formula & symmetry & system & functional & remark & result & experiment \\
\hline
Y2Ni5B4 & #12 & - & r²SCAN & - & average QTAIM charge of Y 1.76 e; average QTAIM charge of Ni -0.29 e; average QTAIM charge of B -0.52 e & - \\
Sc2CoNiGa10 & P4/mmm & - & r²SCAN & - & Ga 4s PDOS per atom integrated over occupied states 1.1; band center ε_4s − E_F of occupied Ga states -6.93 eV; Ga 4p PDOS per atom integrated over occupied states 2.1; band center ε_4p − E_F of occupied Ga states -4.15 eV & - \\
Li2GdScNb20O32 & #1 & - & r²SCAN & - & K_0 124 GPa & - \\
TeSe2 & #166 & Br_Se, Δμ at the growth limit of lowest defect ΔH_f & r2SCAN+rVV10 with HSE06 band edges & - & defect formation energy at the valence band maximum (q = +1) 0.16 eV; defect formation energy at the valence band maximum (q = 0) 0.57 eV & - \\
LiSrCaMg2ScN4 & #11 & - & an estimate of Ce³⁺'s light (r2SCAN+U ΔSCF and a learned potential's force constants) & - & estimated ΔE_Stokes(Ce³⁺) 0.23 eV; predicted full width at half maximum of each of the two Ce³⁺ emission sub-bands at 300 K 198 meV & - \\
alpha-PbO & #129 & Pb vacancy migration, ion charge: 2, path: the easiest & r2SCAN+rVV10 on a learned potential's paths & - & migration energy barrier 1.09 eV & - \\
LaCuTeS & #14 & - & r2SCAN + spin-orbit coupling & The undoped crystal's own electrons and holes change the coefficient by 10 μV/K or more up to 10¹⁸ per cm³ at 600 K and up to 10¹⁹ at 900 K, and the second set's often at heavier doping and lower temperature too. Those values hang on the gap, and on giving electrons and holes the same relaxation time. r2SCAN usually makes a gap too narrow. HSE06 gives these bands a gap of 0.87 eV & undoped electrical conductivity over relaxation time along the third principal axis at 300 K 1.4e-05 ×10¹⁸ per Ω m s; undoped electrical conductivity over relaxation time along the third principal axis at 600 K 0.0077 ×10¹⁸ per Ω m s; undoped electrical conductivity over relaxation time along the third principal axis at 900 K 0.085 ×10¹⁸ per Ω m s & - \\
Ag2CuPO4 & #1 & -0.8% [001] uniaxial strain & ωB97X & - & calculated band gap 6.70 eV & - \\
GaCr2O6 & P42/mnm & - & r2SCAN+U & - & local magnetic moment on Cr 1.66 μB & - \\
MgZnMnF6 & P-31c & (10-11) surface, ending in F over F and Zn and, on the other side, ending in F over F and Mg & r2SCAN+U & - & surface energy averaged over both terminations 0.81 J/m2; occupied surface-state level above the bulk VBM 0.16 eV; empty surface state depth below E_C 0.34 eV; azimuthally averaged mean surface stress (tensile > 0) 0.6 N/m & - \\
Cu2Ga2Se3S & #5 & - & r²SCAN & - & E_form -0.60 eV per atom & - \\
cotunnite-type SrH2 & Pnma & - & PBE & - & E_form -0.54 eV per atom & formation enthalpy -180 kJ/mol (at 298 K) \\